Computed values

PBE+D3(BJ) predicts that a sheet of PtSSe (two layers, parallel, Se over S) has a binding energy of the two layers of 0.283 J/m².
r2SCAN predicts that CaICl (P3m1) has a volume of 35.3 Å³/atom.
r2SCAN predicts that Mo2TaB4 (Immm, #71) has an energy of formation of -0.60 eV/atom.
MACE-MPA-0 (machine-learned potential) predicts that HfSiC2 (P3m1, #156) (remark: doubtful: it relaxed to a cell whose proportions differ from the given one's by over 8%) has a lowest optical phonon at the zone centre (negative if imaginary) of 162.8 cm⁻¹.
r2SCAN predicts that Sc2CuAl (Fm-3m) has a net moment of 0.00 μB/atom.
r2SCAN gives AgNaClBr (R3m, #160) a calculated smallest direct gap of 2.955 eV.
r²SCAN+rVV10 gives Al2HgTe4 (P-42m, #111) a calculated band gap of 1.16 eV.
r²SCAN with the coupling to phonons gives IrMg2H2 (Cmcm, #63) a Sommerfeld coefficient γ in r2SCAN of 1.97 mJ/(mol K²).
r²SCAN+rVV10 gives Cd2SbI (I-42d, #122) a density-of-states mass of the electrons of 0.11 mₑ, an electron mass in the lightest direction of 0.12 mₑ, an electron mass in the heaviest direction of 0.12 mₑ, an electrons' distance to the next band at their edge of 1.62 eV, a density-of-states mass of the holes of 2.75 mₑ and a hole mass in the lightest direction of 0.75 mₑ.
r2SCAN predicts that monoclinic LaTaO4 (P21/c) has a net moment of 0.00 μB/atom.
r2SCAN predicts that La4Mn2Fe2O11 (P1) has a volume of 12.7 Å³/atom.
PBE gives CrB-type CaSi (Cmcm) a volume of 23.8 Å³/atom. Measurements on it find a volume of 24.22 Å³/atom (diffraction).